First-principles data

ZnO (R3m, #160) was studied in r2SCAN, where its lowest q = 0 optical phonon frequency ν_opt (minus sign if imaginary) equals 67.16 cm-1.
In experiments on GaAs (P63mc), the highest zone-centre phonon is 267 cm⁻¹ (nanostructure, Raman scattering at room temperature). Within PBEsol, 2H-GaAs ((11-20)-plane biaxial strain: +3%) (remark: without LO-TO splitting) is found to have a highest phonon wavenumber at q = 0 (without LO–TO splitting) of 257 cm-1.
HgMg4Se5 (R-3m, #166) was studied in PBEsol, where its volume equals 20.9 Å³ per atom.
In the lab, C6H8O5 (P2/c) at ambient pressure shows a volume of 8.54 Å³/atom (203 K, diffraction). C6H8O5 (P2/c, #13) (at 4 GPa) was studied in MACE-MPA-0+D3(BJ) (machine-learned potential), where its volume equals 7.7 Å³ per atom.
The (31-3) surface of Co2Ge3 (C2/c) was studied in r2SCAN, where its surface energy γ equals 1.27 J/m2.
Within r2SCAN+U, SnMnCaO4 (Imma, #74) is found to have a Θ_CW of -19 K.
Within r2SCAN with HSE06 band edges, LaCo5 deposited on 6H-SiC(000-1) (remark: this method failed its lab check) is found to have an n-type barrier height of 1.16 eV and a p-type barrier height of 1.74 eV.
A two-dimensional crystal of GeSeTe (in-plane ε_xx = ε_yy = +1%) was studied in vdW-DF-cx, where its computed electronic band gap equals 0.00 eV.
Sr2MgPt2Al (Ibam) was studied in r2SCAN, where its L* value equals 84, its a* coordinate in CIELAB color space equals -2, its CIELAB b* equals 16 and its chroma C* equals 16.
Y2CoPtAl4 (Amm2) was studied in r2SCAN (remark: metallic, and in good metals electrons carry most of the heat), where its B/G ratio equals 1.82, its longitudinal wave velocity equals 5.35 km/s, its sound velocity v_T (shear mode) equals 3.01 km/s, its Debye sound velocity v_D equals 3.35 km/s, its T_D equals 377 K and its minimum lattice thermal conductivity equals 0.90 W/mK.
AlIr2Ti (I4/mmm, #139) was studied in HSE06, where its density of electronic states g(E) within roughly 0.4 eV on either side of the Fermi level equals 0.183 states/eV per atom.
Within r2SCAN, SnRu2Ge (P4/mmm, #123) is found to have a L* value of 78, an a* coordinate in CIELAB color space of -6, a CIELAB b* of 3 and a chroma C* of 7.
Within PBEsol, NbPdS2 (P-6m2) is found to have a volume of 17.2 Å³ per atom.
Within RPA+ on r2SCAN's orbitals, diffusion of interstitial Cl in La2O3 (hexagonal, charge state -1) (remark: In r2SCAN a form with the displaced host atom further from the guest, or the host further rearranged, lies up to 0.4 eV below the lowest compact form; this method missed its lab check) is found to have a migration energy within the (0 0 1) plane of 1.13 eV.
Within r2SCAN, Rh5Y4Sr (P4/mmm, #123) is found to have a Sr-4d N(E_F) per eV per Sr atom of 0.33, an Y-4d N(E_F) per eV per Y atom of 0.29 and a Rh-4d N(E_F) per eV per Rh atom of 0.37.
the Bi4Hg3Sb2(011) surface (P-1, #2) (top layer a half-occupied layer of Hg, then Bi2Sb, pattern: 1 of 2 that end so) was studied in r2SCAN+rVV10, where its surface energy γ equals 0.44 J/m2.